First-principles data

Formula & Symmetry & System & Functional & V/N [Å3/atom] & observed \\
\hline
MgZrPd$_2$Bi$_2$ & I-42d, tetragonal & - & r²SCAN & 23 & - \\
TmCuO$_3$ & Pnma, orthorhombic & - & r2SCAN+U & 10 & - \\
SrNpF$_6$ & Fm-3m, cubic & - & r²SCAN & 24 & - \\
TiCoPtAl & P4$_2$22, tetragonal & - & HSE & 14 & - \\
BAlN$_2$ & Pca2$_1$, orthorhombic & - & LDA & 8 & - \\
disodium octaborate (Na$_2$B$_8$O$_{13}$) & P2$_1$/c, monoclinic & - & LDA & 10 & volume 10.47 Å³/atom (diffraction) \\
Mo2VSi2 & P4/mbm & -2.4% biaxial strain in the (001) plane & GGA-PBEsol & 14 & - \\
Ti$_5$Mo$_4$Al & P4/mmm, tetragonal & - & r2SCAN+rVV10 & 16 & - \\
Pd8Pt7RuF48 & R-3 & - & r2SCAN0 & 13 & - \\
GaIn$_2$BAs$_4$ & P3m1, trigonal & - & LDA & 22 & - \\
Hf$_2$PdPt & Pmn2$_1$, orthorhombic & - & r²SCAN & 19 & - \\
TiCu$_5$Au$_6$ & Immm, orthorhombic & - & r²SCAN & 15 & - \\
MnNi7Bi2As2 & I4/mmm & - & r²SCAN & 16 & - \\
CdCN2 & R-3m & - & GGA-PBEsol & 13 & volume 13.10 Å³/atom (diffraction) \\
LaRhAl$_6$ & P4/mmm, tetragonal & - & r²SCAN & 19 & - \\
TlNiAu$_2$O$_6$ & C2/c, monoclinic & - & r2SCAN+U & 12 & - \\
NiPd$_4$Au$_2$ & Cmmm, orthorhombic & - & r²SCAN & 15 & - \\
hexagonal cadmium selenide & - & (10-10)-plane biaxial strain: -2% & TPSS & 29 & unstrained CdSe (P63mc): volume 28.05 Å³/atom (diffraction) \\
Ag$_2$BrCl$_4$ & C2/m, monoclinic & - & r2SCAN+rVV10 & 25 & - \\
LiCdSBr & P3m1 & - & r²SCAN & 26 & - \\
Ag$_3$BiTe$_4$ & I4/mmm, tetragonal & - & r²SCAN & 27 & - \\
HgZn$_5$Te$_6$ & P3m1, trigonal & - & GGA-PBEsol & 29 & - \\
Ga$_3$BAs$_4$ & Pmn2$_1$, orthorhombic & - & r²SCAN & 20 & - \\
C$_5$H$_5$BClNO$_2$ & P2$_1$/c, monoclinic & - & r2SCAN+rVV10 & 11 & volume 11.15 Å³/atom (120 K, diffraction) \\